We ran r²SCAN on Sn2ZnBa (Cmcm) and found that its ⟨q_Bader⟩(Ba) is 1.25 e, its ⟨q_Bader⟩(Zn) is -0.12 e and its ⟨q_Bader⟩(Sn) is -0.57 e.
When the (0001) surface of Pd3Pt3Mo (P6_3/m) (4.5 Å film) is calculated with r²SCAN, the electron work function is 5.26 eV.
We ran r²SCAN on Pd16BBi7 (P1) and found that its heat of formation is -0.21 eV/atom.
We ran LAK on corundum-type V2O3 (R-3c) and found that its theoretical energy gap is 0.42 eV. When V2O3 (C2/c) is measured, the band gap is 0.6 eV (at an unstated temperature).
We ran r²SCAN on Ni2Ti2GeSb (I-42d) and found that its elastic stiffness constant C11 is 246 GPa, its elastic stiffness constant C12 is 97.4 GPa, its elastic stiffness constant C13 is 98.5 GPa, its elastic stiffness constant C33 is 247 GPa, its elastic stiffness constant C44 is 83.7 GPa and its elastic stiffness constant C66 is 84.3 GPa.
When Nb2Rb3AsSe11 (Cc) is calculated with r²SCAN+rVV10, the energy above hull (E_hull) is 0.0 meV/atom, the crystal binding energy relative to isolated atoms is 3.74 eV/atom and the D_calc is 4.66 g/cc.
When VTi2Se4 (Cm) is calculated with HSE, the theoretical direct band gap is 1.23 eV.
We ran GGA-PBEsol on NaRb5O2Te (P4/mmm) (remark: doubtful) and found that its orientationally averaged electronic relative permittivity ε_r,∞ is 3.824 and its long-wavelength refractive index n_∞ averaged over polarisation directions is 1.956.
When NpCe2Na3Te6 (C2/m) is calculated with r²SCAN+rVV10, the conduction-band effective mass is 2.90 m_e.
We ran r²SCAN on Ag6ScSi2 (P4/mmm) and found that its CIE L* is 78, its CIELAB a* (+ red, − green) is 2, its CIELAB b* is -2 and its C* is 3.
We ran r²SCAN on PtY2BaO5 (P4/mbm) (at 300 K) and found that its median mean free path (MFP) of heat-conducting phonons is 8.6 nm, its κ-weighted median phonon speed is 2.5 km/s and its median relaxation time of heat-carrying phonons is 4.0 ps.
When Ga2ZnAg2Mg (P2_1/m) is calculated with r²SCAN, the bare conduction-electron plasma energy E_p is 4.60 eV, the smallest eigenvalue of the unscreened plasma frequency tensor is 4.17 eV, the position of the lowest plasmon resonance is 11.31 eV, the plasmonic quality factor −ε_1/ε_2 at 633 nm is 0.48, the α_s (opaque sample) is 30 % and the daylight transmittance of a 10 nm film is 14 %.